Sc₂MgCSb (space group P4/mmm) / r²SCAN / D(EF): 0.37 per eV per atom
Ti₃Fe₂Be (space group P4/mmm) / r²SCAN / real part ε1 of the complex permittivity for 633 nm light: 12 / ε″(633 nm): 36
Ni₂Te (space group P3̄m1) / r²SCAN+rVV10 / formation energy from the elements: -0.1 eV/atom
fcc Ir (space group Fm-3m) / LDA / V/N: 14 Å³ per atom; vs experimental value: volume = 14.15 Å³/atom (diffraction)
TiSn2Se6 (space group C2/m), -3% biaxial strain in the (001) plane / r²SCAN+rVV10 / lowest q = 0 optical phonon frequency ν_opt (minus sign if imaginary): -83.35 cm^-1
Tl₂CuCoF₆ (space group I4/mmm) / r²SCAN+U / average partial charge on thallium by Bader partitioning: 0.89 e / average partial charge on copper by Bader partitioning: 1.41 e / average partial charge on cobalt by Bader partitioning: 1.55 e / average partial charge on fluorine by Bader partitioning: -0.79 e
Y₄Ni₃Ge (space group Pmm2) / r²SCAN / smallest nickel–nickel separation d_min: 2.44 angstrom / NN Ni–Ge separation: 2.54 angstrom / NN Y–Ni separation: 2.86 angstrom / NN Y–Ge separation: 2.93 angstrom
amorphous nickel-silicon-boron-phosphorus (82 at.% Ni, 6 at.% Si, 6 at.% B and 6 at.% P) / r²SCAN (remark: a learned potential made the glass) / density ρ: 8.33 g/cm3
Sn₄Bi₃ (space group R3̄m) / r²SCAN+rVV10 / ħω_p (intraband, unscreened): 7.10 eV / lowest of the three principal unscreened plasma energies: 6.04 eV / ħω of the lowest plasmon: 5.00 eV / −Re(ε)/Im(ε) at a wavelength of 633 nm: 4.0 / percentage of solar radiation absorbed by an opaque slab: 8 % / visible light transmission (VLT) through a 10 nm film: 19 %
CdGeIrO₆ (space group P3̄1c) / r²SCAN / electron DOS mass mde: 3.7 mₑ / NC (300 K): 1.8e+20 per cm³ / splitting between the lowest CB and the next like-spin CB: 0.00 eV / hole eff. mass: 3.4 mₑ / mh* (DOS): 5.1 mₑ / effective DOS Nv (T = 300 K): 2.9e+20 per cm³
Y₆Si₂SeS₃ (space group C2/m) / r²SCAN / elastic stiffness constant C11: 182 GPa / elastic stiffness constant C12: 31.1 GPa / elastic stiffness constant C13: 31.3 GPa / elastic stiffness constant C22: 147 GPa / elastic stiffness constant C23: 65.0 GPa / elastic stiffness constant C33: 145 GPa
P42/mnm RuO2(100) on I-42d ZnGeP2(110) / r²SCAN+rVV10 (remark: this method failed a lab check: work of separation) / W_sep: 1.62 J m-2
Ni₃Au₂In₂ (space group R3̄m) / r²SCAN / Drude plasma energy ħΩ_p: 5.76 eV / root-mean-square Fermi velocity: 6.10 ×10⁵ m/s / interconnect figure of merit ρλ: 9.22 ×10⁻¹⁶ Ω m² / minimum plasma energy ħω_p: 5.61 eV / maximum plasma energy ħω_p: 5.84 eV / ρ × λ (best axis): 9.18 ×10⁻¹⁶ Ω m²
YSc₃Hf (space group P1̄) / r²SCAN / smallest scandium–scandium separation d_min: 3.12 angstrom / smallest hafnium–hafnium separation d_min: 3.14 angstrom / NN Sc–Hf separation: 3.18 angstrom / NN Y–Hf separation: 3.23 angstrom
NaBaLaBr6 (space group P3) / MACE-MPA-0 (machine-learned potential) / compression modulus: 28 GPa
LaPt₂In₇ (space group I4/mmm) / r²SCAN / 450 nm reflectance: 55 % / 550 nm reflectance: 59 % / 633 nm reflectance: 65 % / 650 nm reflectance: 66 %